First-principles data

DFT-LDA gives In substituting for Sn in Cu2ZnSnS4 in P-42c (1 in 4) (remark: doubtful: it includes the strain energy of another functional's geometry) a substitutional energy of -0.3 eV. r2SCAN+rVV10 predicts that the rock salt-structured SrO(110)/Nb(110) interface (remark: this method failed a lab check: a work of adhesion's change between two substrates) has a work of separation of 1.80 J m⁻², an adhesion work (no more than twice the surface energy of the metal) of 1.80 J m⁻² and a contact angle of 106 °. r2SCAN meta-GGA gives orthorhombic LaNi4Zn in Cmmm a La 5d contribution to N(EF) in states per eV per La atom of 0.37, a La 4f contribution to N(EF) in states per eV per La atom of 0.049, a Ni 3d contribution to N(EF) in states per eV per Ni atom of 0.68 and a Zn 3d contribution to N(EF) in states per eV per Zn atom of 0.013. r2SCAN+rVV10 with HSE06 band edges predicts that AlInAs2(100) [P-4m2] [zincblende (110)] on an InGaAs2(112) [P-4m2] [zincblende (110)] substrate, fit 3 (remark: not checked against measurements) has a valence band offset Ev(AlInAs2) − Ev(InGaAs2) of -0.27 eV and a conduction band offset Ec(AlInAs2) − Ec(InGaAs2) of 0.57 eV. GGA-PBEsol predicts that γ-Ca2O4Si (remark: without LO-TO splitting) has a highest-frequency Γ mode without LO–TO splitting of 913 1/cm. r2SCAN meta-GGA predicts that tetragonal As4Ba2Pd3Sc in P-4m2 has a reflectivity (450 nm) of 38 %, a reflectivity (550 nm) of 34 %, a reflectivity (633 nm) of 34 % and a reflectivity (650 nm) of 33 %. When unstrained Ca2O7Ta2 (Fd-3m) is measured, the volume is 12.67 Å³/atom (diffraction). B3LYP+SOC predicts that cubic pyrochlore Ca2O7Ta2 (uniaxial strain ∥ [111]: -4.5%) has an average volume per atom of 13 Å^3/atom. vdW-DF2 predicts that PbAlO(BO3) in Pnma has an effective isotropic shear modulus μ of 43.3 GPa, an isotropic modulus of elasticity E of 109 GPa, a Poisson coefficient ν in the isotropic approximation of 0.255, an elastic modulus C11 of 73.3 GPa, an elastic modulus C12 of 30.4 GPa and an elastic modulus C13 of 76.4 GPa. GGA-PBEsol predicts that Pt2Pd2Mg in Immm has a formation energy per atom of -0.4 eV/atom. r2SCAN+rVV10 gives tetragonal BiLaSr in P4/nmm an average volume per atom of 36 Å^3/atom. r2SCAN meta-GGA predicts that Sr3Pt2Sn7 in Cmmm has an unscreened Drude plasma energy of 4.29 eV, a minimum unscreened ħω_p over polarizations of 2.79 eV, an energy of the lowest-lying plasmon of 12.29 eV, a Q_LSP (−ε′/ε″) at 633 nm of 0.36, a percentage of solar radiation absorbed by an opaque slab of 39 % and a VLT (10 nm film) of 29 %. r2SCAN+rVV10 gives triclinic SnH6C2OSF2 in P-1 a formation energy per atom of -0.8 eV/atom. r2SCAN meta-GGA predicts that triclinic Ag2AuF8Tl in P-1 has an average atomic basin volume of thallium from Bader analysis of 15.6 Å³, an average atomic basin volume of silver from Bader analysis of 18.3 Å³, an average atomic basin volume of gold from Bader analysis of 17.8 Å³ and an average atomic basin volume of fluorine from Bader analysis of 13.7 Å³. r2SCAN shifted to the HSE06 gap predicts that tetragonal BaFScSe2 in P4/mmm has a calculated excess of the optical onset over the energy gap of 0.42 eV, an optical absorption edge at 10 μm⁻¹ (direct transitions only) of 2.82 eV, a direct optical absorption coefficient α at λ = 589 nm of 0.00 per μm and an ideal solar cell efficiency η (thickness L = 0.5 μm, direct absorption) of 13.8 %. r2SCAN+rVV10 predicts that tetragonal Br5Rb4Tl in I4/m has a G-modulus of 7.3 GPa, a Young's modulus of 19.1 GPa, a Poisson ratio (ν) of 0.31, a crystal density of 4.01 g cm⁻³, a bulk modulus under hydrostatic loading of 16.9 GPa and a universal anisotropy index A^U of 5.1. r2SCAN+DMFT at 600 K with a fixed double counting, paramagnetic predicts that cubic FeNbSn in F-43m (double counting: fixed, kelvin: 600) has a band gap of the paramagnetic state from DMFT of 0.0 eV, a DMFT long-time local moment along one axis in the paramagnetic state, maximum over sites of 1.00 Bohr magnetons and a largest unscreened (instantaneous) local moment along one axis within DMFT of 1.90 Bohr magnetons. PET-MAD-S 1.6 (machine-learned potential) gives triclinic S5TaV in P-1 a min. optical phonon freq. at Γ (imag. as negative) of 70.29 1/cm. r2SCAN meta-GGA predicts that La4Mg in I4/mmm has a volume-normalised absorption cross-section of a small spherical particle in water over 400–700 nm of 16 μm²/μm³ and a volume-normalised absorption cross-section of a small spherical particle in water over 700–1350 nm of 4.1 μm²/μm³. r2SCAN meta-GGA gives tetragonal Ru2Ta3W in P4/mmm an average atomic basin volume of tantalum from Bader analysis of 13.8 Å³, an average atomic basin volume of tungsten from Bader analysis of 18.1 Å³ and an average atomic basin volume of ruthenium from Bader analysis of 18.5 Å³. r2SCAN+rVV10 gives rhombohedral C2CaF6O6S2 in R-3 a calculated smallest direct gap of 7.49 eV. r2SCAN meta-GGA gives tetragonal Hf2MgNi9 in P4/mmm a total spin magnetic moment with spin-orbit coupling of 1.30 μB per formula unit. r2SCAN meta-GGA gives monoclinic Fe4MnV in P2/c a plasma frequency of 3.60 eV, an RMS Fermi velocity of 3.08 ×10⁵ m/s, a ρλ of 13.5 ×10⁻¹⁶ Ω m², an ωp,min of 2.68 eV, a highest plasma frequency ωp in any direction of 4.80 eV and a resistivity scaling figure of merit ρλ for the best axis of 8.11 ×10⁻¹⁶ Ω m². r2SCAN meta-GGA predicts that monoclinic GaZnZr2 in P21/m has a principal EFG component Vzz at the Zn site of 5.29 ×10²¹ V/m², a η of the EFG at Zn of 0.29, a magnitude of the Zn quadrupole coupling constant of 15.6 MHz, a highest nuclear quadrupole resonance frequency of zinc of 4.61 MHz, a principal EFG component Vzz at the Ga site of 4.24 ×10²¹ V/m² and a η of the EFG at Ga of 0.35. r2SCAN meta-GGA predicts that monoclinic AgCa2Si2 in C2/m (face: (0 1 0)) has a surface energy γ of the (010) face with its energetically favored termination of 1.01 J m⁻².